First-principles data

DFT (r2SCAN) predicts that Mo6S4Se4Sr [P1, No. 1] has a shear elastic modulus of 30.2 GPa, an E-modulus of 78.1 GPa, a Poisson ratio of 0.29, a crystal density of 5.94 g/cc, a bulk modulus under hydrostatic loading of 59.9 GPa and a universal anisotropy factor AU of 1.3.

r2SCAN+rVV10 predicts that ordered Mg0.5Zn0.5Se [R3m, No. 160] (T/K = 300) has a κL,a of 14 W/(m·K), a lattice thermal conductivity along the b axis of 14 W/(m·K) and a LTC along the c-axis of 12 W/(m·K).

r2SCAN+rVV10 shifted to the HSE06 gap predicts that CeNp2Rb3S6 [C2/m, No. 12] has a calculated absorption onset relative to the band gap of 0.25 eV, a direct absorption edge (α = 10 μm⁻¹) of 2.32 eV, an absorption coefficient at 589 nm from direct transitions of 3.5 per μm and an ideal solar cell efficiency for a 0.5 μm thick absorber with direct absorption only of 21.8 %.

r2SCAN+rVV10 shifted to the HSE06 gap gives I8In2Pb [C2/m, No. 12] a calculated absorption onset relative to the band gap of 0.21 eV, a direct absorption edge (α = 10 μm⁻¹) of 3.59 eV, an absorption coefficient at 589 nm from direct transitions of 0.00 per μm and an ideal solar cell efficiency for a 0.5 μm thick absorber with direct absorption only of 6.3 %.

DFT (r2SCAN) gives Au6PdSc [C2/m, No. 12] a Sc 3d PDOS at EF (states/eV/Sc atom) of 0.72, a Pd 4d PDOS at EF (states/eV/Pd atom) of 0.29 and an Au 5d PDOS at EF (states/eV/Au atom) of 0.098.

r2SCAN with HSE06 band edges predicts that a substitutional Al impurity at the Si site in K2Si2O5 (potassium disilicate) [Cc, No. 9] (4a (0.1, 0.27, 0.22)) has an acceptor ionization energy (−/0) of 1.94 eV and a trap depth Ec − Et (−/0) of 4.23 eV.

DFT (r2SCAN) gives Cu9Ni2Pd [P4/mmm, No. 123] a real dielectric function ε1(633 nm) of -9.1 and an imaginary relative permittivity (2nk) at 633 nm of 18.

r2SCAN+rVV10 predicts that MgCdIn2Cl6 [P4mm] has an EFG tensor eigenvalue Vzz for In of 0.45 ×10²¹ V/m², an In-site field-gradient asymmetry parameter of 0.68, a size of the In NMR quadrupolar coupling CQ of 8.32 MHz and an In NQR frequency ν_NQR (highest line) of 1.33 MHz.

DFT (r2SCAN) gives N2ScY [P4/mmm, No. 123] an energy separation ΔE to the next valence band of 0.00 eV.

r2SCAN+U predicts that h-ytterbium manganite has a formation energy per atom of -2.8 eV per atom.

DFT (r2SCAN) predicts that hexagonal rhenium diboride has a shear elastic modulus of 291 GPa, an E-modulus of 686 GPa, a Poisson ratio of 0.18, a crystal density of 12.7 g/cc, a bulk modulus under hydrostatic loading of 348 GPa and a universal anisotropy factor AU of 0.22. Experimentally, it has a shear modulus of 273 GPa (hexagonal ReB2 type, 295 K, resonant ultrasound spectroscopy), a Young's modulus of 661 GPa (hexagonal ReB2 type, 295 K, resonant ultrasound spectroscopy), a Poisson's ratio of 0.21 (hexagonal ReB2 type, 295 K, resonant ultrasound spectroscopy), a density of 12.7 g/cm³ and a bulk modulus of 334 GPa.

r2SCAN+rVV10 predicts that ordered Sn0.5Ge0.5Se [Pmc21, No. 26] has a Sn 5s orbital occupancy per atom of 1.8, a mean energy of the filled tin 5s states measured from the valence band edge of -5.71 eV, a Sn 5p orbital occupancy per atom of 1.8, a Ge 4s orbital occupancy per atom of 1.8, a mean energy of the filled germanium 4s states measured from the valence band edge of -6.98 eV and a Ge 4p orbital occupancy per atom of 2.1.